crystal & space group & system & functional & remark & result & experiment \\
\hline
cubic Sr2Si & Fm-3m & - & DFT (PBE) & - & theoretical energy gap 0.4 eV & - \\
Ga3BP4 & P-43m & - & DFT (PBEsol) & doubtful & static dielectric constant ε0 13 & - \\
Ag2In3(10-10) & P-3m1 & t_film = 4.1 Å & PET-OMat-S (machine-learned potential) & - & surface energy σ 0.6 J/m2 & - \\
Na2CoO3 & C2/m & - & r²SCAN+U & - & shear elastic modulus 73.6 GPa; Young's modulus (Y) 182 GPa & - \\
ThSbO & C2/m & - & DFT (r2SCAN) & - & magnetization M 0.0 μB/atom & - \\
La2Cd14Zn3 & R-3m & - & DFT (r2SCAN) & - & theoretical density 8.32 g cm⁻³; decomposition energy ΔEd (compound minus competing phases) 16 meV/atom; E_coh 1.66 eV atom⁻¹; total DOS at the Fermi energy 0.26 per eV per atom & - \\
CaTh3Ni4(001) & Pmmn & NM calculation & r²SCAN+rVV10 & - & surface energy σ 0.6 J/m2 & - \\
Ag4P2O7 & P1 & - & DFT (r2SCAN) & - & E_f -1.4 eV atom⁻¹ & Ag4P2O7 (phase not stated): formation enthalpy = -453 kcal/mol (298 K) \\
Cu3AsS4 & P-43m & - & DFT (r2SCAN) & - & theoretical density 4.50 g cm⁻³; E_coh 3.57 eV atom⁻¹; total DOS at the Fermi energy 0.24 per eV per atom & Cu3AsS4 (enargite, Pmn21): density = 4.5 g/cm³ \\
AgTe3I & Pmna & - & at 0 K, the Pockels tensor & - & largest clamped electro-optic coefficient 0.00 pm/V; constant-strain n³r normalised by the permittivity along the field for the most favourable direction 0.00 pm/V; maximum clamped electro-optic figure of merit n³r 0.00 pm/V & - \\
CdTe (cadmium(II) telluride) & - & (001)-plane biaxial strain: +1.5%, cell clamped out of plane & DFT (PBE) & - & theoretical smallest valence-to-conduction band gap at the same k-point 0.468 eV & unstrained CdTe (sphalerite, F-43m): band gap = 1.5 eV (at Γ) \\
TaSi2N4 & P63/mmc & - & DFT (PBE) & - & theoretical density 5.92 g cm⁻³; decomposition energy ΔEd (compound minus competing phases) 92 meV/atom; E_coh 6.46 eV atom⁻¹; total DOS at the Fermi energy 0.31 per eV per atom & - \\
SnSiO4(010) & Pc & t_film = 16.0 Å & HSE06@PBE & - & E_vac − E_CBM 5.2 eV & - \\
Cu3CdMn4O12 & Im-3 & - & DFT (PBE) & - & maximum local magnetic moment 2.26 μB; μ0M 0.55 T; FM stabilisation energy against the most favourable competing order 23 meV per magnetic atom & - \\
rock salt lead monotelluride & Fm-3m & - & DFT (LDA) & - & cell volume per atom 32 Å3/atom & volume = 33.90 Å³/atom (diffraction) \\
KNbO2 & Cm & - & r²SCAN+rVV10 & - & E_f -2.3 eV atom⁻¹ & - \\